Simulation summary

## La3Cu6Ga5 (Immm)
r2SCAN meta-GGA results
volume: 18.1 Å³/atom

## SrAl3B (P-1)
r2SCAN meta-GGA results
volume: 20.1 Å³/atom

## CaAu3Ga2 (C2/m)
r2SCAN meta-GGA results
volume: 19.8 Å³/atom

## Lu2S3 (R-3m)
PET-MAD-S 1.6+D3(BJ) (machine-learned potential) results
volume: 24.7 Å³/atom

## Mg2Au3Al5 (Cmc21)
r2SCAN meta-GGA results
volume: 17.9 Å³/atom

## MgBe3Ge4P8 (C2)
DFT (PBEsol) results
volume: 18.4 Å³/atom

## Ba4AgTlI2 (P2/m)
r²SCAN+rVV10 results
volume: 43.6 Å³/atom

## Cs2GdTmS4 (P-3m1)
r²SCAN+rVV10 results
volume: 28.4 Å³/atom

## BeZnSe2 (P1)
DFT (PBEsol) results
remark: doubtful: it relaxed to a cell whose proportions differ from the given one's by over 8%
volume: 19.5 Å³/atom

## LaRhIn (P21/m)
r2SCAN meta-GGA results
volume: 23.2 Å³/atom

## Ge4Te2SeS (Fmm2)
r²SCAN+rVV10 results
volume: 24.7 Å³/atom

## LiMnGaF6 (P-31c)
r²SCAN+U results
volume: 11.1 Å³/atom

## CdNiGa4O8 (R3m)
r²SCAN+U results
volume: 10.8 Å³/atom

## BiAuCl6 (P-1)
r²SCAN+rVV10 results
volume: 26.4 Å³/atom
experiment: volume 27.10 Å³/atom (diffraction)

## CaAu4Zn9 (I4/mcm)
r2SCAN meta-GGA results
volume: 16.8 Å³/atom

## CsTlBr2 (R-3m)
DFT (PBEsol) results
volume: 40.5 Å³/atom

## Ti2PdAu6 (C2/m)
r2SCAN meta-GGA results
volume: 16.8 Å³/atom

## V2AlC MAX phase (P63/mmc)
BEEF-vdW results
volume: 12.0 Å³/atom

## NiPtSe4 (P2/m)
r²SCAN+rVV10 results
volume: 19.5 Å³/atom

## Li12Bi3Sb (Pm-3m)
MACE-MPA-0 (machine-learned potential) results
volume: 18.6 Å³/atom

## Sr2La2O5 (Cmce)
r2SCAN meta-GGA results
volume: 15.9 Å³/atom

## Zr2Cu4GaAl (P-3m1)
r2SCAN meta-GGA results
volume: 15.2 Å³/atom

## Zr2MnAl (P4/mmm)
r2SCAN meta-GGA results
volume: 19.1 Å³/atom

## Mo3Ge (P4/mmm)
r²SCAN+SOC results
volume: 15.2 Å³/atom